CaLaCuO₄ (I4mm) was studied in r²SCAN, where its cell volume per atom equals 12.5 Å³ per atom.

TlMo₄O₆ (P4/mbm) was studied in r²SCAN, where its calculated electronic band gap equals 0.00 eV.

Within G0W0@r2SCAN (with r2SCAN's spin-orbit coupling added), Na2PdTe (P-3m1) is found to have a calculated direct QP gap (G₀W₀+SOC) of 1.22 eV and a calculated G0W0+SOC direct–fundamental gap difference of 0.42 eV.

Within PBEsol, at 300 K with vibrations, CaPt₃O₆ (Cmmm) is found to have a vibrationally corrected PBEsol equilibrium volume at 300 K of 11.87 Å³ per atom.

Co2Ni (Pnma) was studied in r²SCAN, where its crystallographic density D_x equals 9.15 g/cm3, its energy above the convex hull of competing phases equals 20 meV atom⁻¹, its E_coh equals 4.70 eV per atom and its density of states at the Fermi level equals 0.84 per eV per atom.

Tb2MgCoO6 (P21/c) was studied in r2SCAN+U, where its crystallographic density D_x equals 7.68 g/cm3 and its energy above the convex hull of competing phases equals 3 meV atom⁻¹.

NaRa₃Os₂O₉ (P3̄m1) was studied in r²SCAN, where its net magnetization equals 0.00 Bohr magnetons per atom.

a cubic Laves phase HfW₂(111) slab was studied in r²SCAN, where its γ_surf equals 3.46 J m⁻².

Lu3Pd3SbAs2 (P-62m) was studied in GGA-PBEsol, where its net magnetization equals 0.00 Bohr magnetons per atom.

Al₂NP (Pmc2₁) (lattice parameters set to Ga₂NP values) was studied in HSE03, where its calculated electronic band gap equals 1.09 eV.

RbK(IO₃)₂ (R3m) was studied in r²SCAN, where its formation energy equals -0.99 eV per atom.

Within r2SCAN+rVV10, MnAlSb₂O₆ (P1̄) is found to have a highest magnetic moment on any atom of 3.21 μB and a min(E_non-FM) − E_FM of -28.8 meV per magnetic atom.

Within r2SCAN+U, BaMoF₄ (I4/mcm) (remark: the magnetic order is undecided) is found to have a highest magnetic moment on any atom of 2.23 μB, a magnetization of 0.43 T and a min(E_non-FM) − E_FM of 0.0 meV per magnetic atom.

Within GGA-PBEsol, fluorite CdF₂ (at a pressure of 2.5 GPa) (remark: without LO-TO splitting) is found to have an ω_max(Γ) of 316 cm^-1. Measurements on CdF2 (Fm-3m) at ambient pressure find a highest zone-centre phonon of 315 cm⁻¹ (300 K, Raman scattering).

Within rev-vdW-DF2, SmHoIn2O6 (Amm2) is found to have a crystallographic density D_x of 8.35 g/cm3.

Within r²SCAN, LaN (P3121) is found to have a crystallographic density D_x of 6.78 g/cm3 and an E_coh of 5.88 eV per atom. Measurements on LaN (Fm-3m) find a density of 6.73 g/cm³ and a cohesive energy of 1205 kJ/mol (heats of formation).

A 2D slab of GaSBr (in-plane ε_xx = ε_yy = -0.5%) was studied in PBE0@PBE, where its calculated electronic band gap equals 3.00 eV.

zinc blende ZnS (F-43m) (+2% biaxial strain in the (001) plane) was studied in DFT-LDA, where its static dielectric constant equals 9.0. As measured, unstrained ZnS (sphalerite, F-43m) has a static permittivity of 8.3 (mineral).

Within r2SCAN+U, EuCr₂O₄ (P2/c) is found to have a crystallographic density D_x of 6.10 g/cm3 and an energy above the convex hull of competing phases of 31 meV atom⁻¹.

Within GGA-PBE, rutile HfO2 (P42/mnm) (+1% biaxial strain in the (001) plane) is found to have a calculated electronic band gap of 3.83 eV. In experiments on unstrained HfO2 (amorphous), the band gap is 5.7 eV (electron energy loss spectroscopy).

Within GGA-PBE, SrHBr (P6₃/mmc) is found to have a crystallographic density D_x of 4.10 g/cm3, an energy above the convex hull of competing phases of 54 meV atom⁻¹ and an E_coh of 3.09 eV per atom. Experiment gives SrHBr (PbClF type, P4/nmm) a density of 4.22 g/cm³ (298 K).

Within GGA-PBE, PdCuSnSb (P3m1) (lattice parameters set to PdAuSnSb values) is found to have a mean density of states in a window of roughly ±0.2 eV centred on E_F of 0.448 states/eV per atom and an average band velocity magnitude at E_F of 8.193 10⁵ m/s.

Within GLLB-SC, Ga3AlP4 (P-43m) (on the lattice of Ga3AlAs4) is found to have an electron band mass of 0.12 m₀.

Within GGA-PBEsol, cubic ReO₃ (Pm3̄m) (at a pressure of 5 GPa) is found to have a minimum optical phonon frequency ω_min at the Γ point (imaginary modes negative) of 370.1 cm^-1.